Computed values

[r2SCAN, Reuss's bound at 300 K] cubic Laves phase LaAl2 in Fd-3m: r2SCAN Reuss-averaged bulk modulus at 300 K = 67.4 GPa; vs measured: bulk modulus 69 GPa
[DFT-HSE06] Sn₂In₂SrBaH₂ in No. 7, 2 + 2 superlattice: calculated Eg = 0.84 eV
[r2SCAN+rVV10] C15 HfMo₂(100) covered by cubic LaSe(100): separation work = 1.97 J/m^2, shortest interatomic distance across the interface = 2.56 angstrom, Φ(LaSe) − Φ(HfMo₂) = -1.39 eV
[DFT-r2SCAN] InAg₂Ca₈ in No. 8: volume = 32.9 Å^3/atom
[DFT-HSE06] FeLi₆Br₈ in No. 139: maximum absolute site-projected moment within Fe spheres = 3.65 μB
[DFT-r2SCAN] BaY2CuO5 in Pnma: site-resolved spin magnetic moment of Cu = 0.63 μB; vs measured: ordered moment 0.55 μB (orthorhombic Pnma, for Cu, neutron diffraction)
[r2SCAN with HSE06 band edges] calcium metavanadate (CaV₂O₆) in No. 12, lanthanum dopant on a calcium site (La_Ca): zero-phonon line (ZPL) for hole capture at q = 0 = 3.45 eV, Franck–Condon relaxation energy on hole trapping by the 0 charge state = 0.36 eV, average phonon energy for hole capture in charge state 0 = 98 meV, lower bound on the Huang–Rhys factor S for hole capture in charge state 0 = 3.7, classical activation energy for non-radiative capture of a hole by the defect with charge 0 = 6.62 eV, luminescence band maximum for radiative capture of a hole by the defect with charge 0 = 3.09 eV
[DFT-PBEsol] VCo2 in Immm, on the lattice of VPt2 (remark: doubtful): bulk modulus = 45 GPa